{"compound": "Aurivillius-phase BaBi2Nb2O9", "system": "(105)-oriented surface", "method": "r2SCAN", "surface ionization potential (IP) [eV]": 6.58}
{"compound": "La2Pt5Zn5", "space_group": "Pmmm", "method": "r2SCAN", "ħω_p (intraband, unscreened) [eV]": 4.69, "minimum Drude plasma frequency over polarization directions [eV]": 3.55, "lowest plasmon energy [eV]": 11.87, "LSPR quality factor −ε′/ε″ (λ = 633 nm)": 0.58, "absorptance averaged over the solar spectrum in the opaque limit [%]": 35, "T_vis of a 10 nm film [%]": 37}
{"compound": "Cu2C5NH4SCl", "space_group": "Pc", "method": "r2SCAN", "conduction-band density-of-states effective mass [m0]": 2.2, "effective density of states at the conduction band edge at room temperature [cm^-3]": 8.4e+19, "energy separation between the two lowest conduction bands [eV]": 0.08, "effective mass of a hole (m*_h) [m0]": 1.4, "valence-band density-of-states effective mass [m0]": 3.1, "VB effective density of states at room temperature [cm^-3]": 1.4e+20}
{"compound": "Sn3TeSeS", "space_group": "P21/m", "method": "HSE06", "theoretical VBM–CBM gap [eV]": 0.56}
{"compound": "Mg-Ir-Ga compound Mg4IrGa", "space_group": "I4/mcm", "method": "r2SCAN", "width of the hyperbolic frequency range [eV]": 0.00, "mean imaginary part of the interband dielectric function from 800 to 2500 nm": 34}
{"compound": "Y5Pb3", "space_group": "P63/mcm", "method": "HSE06", "formation energy from the elements [eV per atom]": -0.74, "measured": "formation enthalpy -519 kJ/mol (by direct synthesis calorimetry)"}
{"compound": "Sc-Ir-Pd-Sn compound Sc3Ir2PdSn3", "space_group": "P-62m", "method": "r2SCAN", "resistivity ρ_a at room temperature [μΩ·cm]": 94, "electrical resistivity along the c axis at room temperature [μΩ·cm]": 24}
{"compound": "GaN(10-10) [P63mc]/Ba2ZrS4(001) [I4/mmm]", "method": "r2SCAN+rVV10", "interfacial work of separation [J m⁻²]": 1.41, "shortest nearest-neighbor distance across the interface [Å]": 2.41, "interface dipole potential [eV]": 1.77}
{"compound": "NiCr2S4", "space_group": "C2/m", "method": "r2SCANh", "band gap calculated with the r2SCANh hybrid functional [eV]": 1.40, "difference between the direct and fundamental band gaps (r2SCANh) [eV]": 0.13}
{"compound": "Ba2N2F", "space_group": "C2/c", "system": "(001) in-plane biaxial strain of -2%", "method": "PBEsol", "lowest optical-branch frequency at the BZ center (negative for an imaginary mode) [cm^-1]": 71.00}
{"compound": "cobalt gallium chromium oxide CoGaCrO4", "space_group": "P4122", "system": "300 K", "method": "r2SCAN+U", "phonon frequency below which 50% of the heat is carried for a grain size of 100 nm [cm^-1]": 97, "phonon frequency below which 90% of the heat is carried for a grain size of 100 nm [cm^-1]": 210}
{"compound": "Tb-Co-Ga compound TbCo4Ga", "space_group": "Cmmm", "method": "r2SCAN", "remark": "4f moments left out", "largest atom-resolved magnetic moment [μB]": 1.87, "magnetisation μ_0M [T]": 0.00, "absolute value of the spin polarization at E_F [%]": 0.00, "ferromagnetic stabilization energy relative to the lowest competing magnetic order [meV per magnetic atom]": -25, "measured": "TbCo4Ga (alloy, P6/mmm): saturation moment per atom 0.6667 μB (4 K, magnetisation to 9 T)"}
{"compound": "bismuth cobalt rhodium oxide BiCoRh2O5", "space_group": "Cmcm", "method": "r2SCAN+U", "cell volume per atom [Å³/atom]": 11.5}
{"compound": "HoZn", "space_group": "Pm-3m", "method": "r2SCAN", "N(E_F) [per eV per atom]": 0.99}
{"compound": "CdI2-type FeI2", "method": "r2SCAN+U+rVV10", "cell volume per atom [Å³/atom]": 32.3}
{"compound": "Mg2GaPN4", "space_group": "Pmn21", "method": "AK13", "theoretical VBM–CBM gap [eV]": 3.65}
{"compound": "Co-Pt-Be compound CoPtBe2", "space_group": "Fm-3m", "system": "double counting: fixed, bands: pbesol, kelvin: 600", "method": "PBEsol+DMFT at 600 K with a fixed double counting", "magnetic-ion contribution to the states at the poorer edge of the DMFT gap (0 if there is no gap or a wide band sets it) [%]": 0.00}
{"compound": "Ba3Ac2PuN6", "space_group": "C2/m", "method": "r2SCAN", "electron effective mass at 15° from [10−1] [m0]": 0.50, "electron effective mass at 14° from [101] [m0]": 0.89, "m_e*[010] [m0]": 1.1}
{"compound": "gallium rhodium fluoride GaRhF6", "space_group": "R-3", "method": "r2SCAN", "highest polar longitudinal optical phonon frequency [cm^-1]": 650}
{"compound": "GaAl7O12", "space_group": "R-3", "system": "holes", "method": "HSE06 + SOC", "S at carrier concentration 1e+18 cm⁻³ and T = 600 K [uV/K]": 803, "S at carrier concentration 1e+19 cm⁻³ and T = 600 K [uV/K]": 605, "S at carrier concentration 1e+20 cm⁻³ and T = 600 K [uV/K]": 406, "S at carrier concentration 1e+21 cm⁻³ and T = 600 K [uV/K]": 208}
{"compound": "γ-TaON", "system": "N_i center, at the chemical potential limit most favorable to the defect", "method": "r2SCAN with HSE06 band edges", "remark": "further charges may be stable", "formation energy at the VBM for charge state +3 [eV]": -1.83, "formation energy at the VBM for charge state +2 [eV]": 0.22, "formation energy at the VBM for charge state +1 [eV]": 1.26, "formation energy at the VBM for charge state 0 [eV]": 3.23, "formation energy at the VBM for charge state -1 [eV]": 4.85}
{"compound": "In2CrGeSe6", "space_group": "C2/c", "method": "r2SCAN+rVV10", "formation energy relative to the convex hull [meV per atom]": 119, "cohesive energy per atom [eV per atom]": 3.45, "density [g/cm³]": 5.56}
{"compound": "zinc-blende Si0.5Ge0.5", "space_group": "F-43m", "system": "Sb_Si-V_Ge complex, ordered mixed crystal", "method": "r2SCAN", "remark": "Sb_Si–v_Ge(+1) can rearrange into a lower defect; Sb_Si–v_Ge(0) can rearrange into a lower defect; Sb_Si–v_Ge can rearrange into a lower defect; at or just beyond a band edge in HSE06", "(1+/0) charge transition level above the VBM [eV]": -0.06}
{"compound": "YCuS2", "space_group": "P212121", "system": "electrons", "method": "HSE06 + SOC", "S at carrier concentration 1e+18 cm⁻³ and T = 900 K [uV/K]": -609, "S at carrier concentration 1e+19 cm⁻³ and T = 900 K [uV/K]": -413, "S at carrier concentration 1e+20 cm⁻³ and T = 900 K [uV/K]": -233, "S at carrier concentration 1e+21 cm⁻³ and T = 900 K [uV/K]": -120}
{"compound": "Sr2Ir2Si2B", "space_group": "C2/m", "method": "r2SCAN", "elastic stiffness constant C44 [GPa]": 50.4, "elastic stiffness constant C55 [GPa]": 34.0, "elastic stiffness constant C66 [GPa]": 35.2, "elastic stiffness constant C15 [GPa]": 1.5, "elastic stiffness constant C25 [GPa]": 10.0, "elastic stiffness constant C35 [GPa]": -24.3}
{"compound": "CuBr2", "space_group": "C2/m", "method": "r2SCAN+rVV10", "K/G": 1.84, "longitudinal wave velocity [km s⁻¹]": 2.68, "speed of sound (transverse waves) [km s⁻¹]": 1.50, "mean sound velocity v_m [km s⁻¹]": 1.67, "Debye temperature (Θ_D) [K]": 170, "lower limit of lattice thermal conductivity [W/m-K]": 0.37}
{"compound": "Sm-Ga compound Sm3Ga", "space_group": "Pm-3m", "method": "r2SCAN", "plasma frequency [eV]": 4.00, "square root of the mean-square Fermi velocity [×10⁵ m/s]": 3.84, "ρλ [×10⁻¹⁶ Ω m²]": 12.4}
{"compound": "Ba2MnZrSe5", "space_group": "Cmc21", "method": "r2SCAN+rVV10", "K/G": 1.91, "longitudinal wave velocity [km s⁻¹]": 3.68, "speed of sound (transverse waves) [km s⁻¹]": 2.04, "mean sound velocity v_m [km s⁻¹]": 2.28, "Debye temperature (Θ_D) [K]": 223, "lower limit of lattice thermal conductivity [W/m-K]": 0.47}
{"compound": "Mn(N2H4)(SO4)", "space_group": "Pccn", "method": "r2SCAN", "K/G": 1.61, "longitudinal wave velocity [km s⁻¹]": 5.09, "speed of sound (transverse waves) [km s⁻¹]": 2.97, "mean sound velocity v_m [km s⁻¹]": 3.29, "Debye temperature (Θ_D) [K]": 463, "lower limit of lattice thermal conductivity [W/m-K]": 1.4}
{"compound": "SrVSi2O6", "space_group": "C2/c", "method": "r2SCAN+U", "magnetization M [Bohr magnetons per atom]": 0.00}
{"compound": "orthorhombic Ru2Si3", "method": "r2SCAN + SOC", "remark": "The undoped crystal's own electrons and holes change the coefficient by 10 μV/K or more up to 10¹⁸ per cm³ at 900 K, and the second set's often at heavier doping and lower temperature too. Those values hang on the gap, and on giving electrons and holes the same relaxation time. HSE06 gives these bands a gap of 1.08 eV", "intrinsic Seebeck coefficient at 600 K with DOS scattering [uV/K]": 559, "intrinsic Seebeck coefficient at 900 K with DOS scattering [uV/K]": 379}
{"compound": "Im-3 IrP3(110) on I-42d CuInSe2(110)", "method": "r2SCAN+rVV10 with HSE06 band edges", "valence band discontinuity ΔE_v (positive if higher in the film) [eV]": 1.21, "conduction band discontinuity ΔE_c (positive if higher in the film) [eV]": 1.17}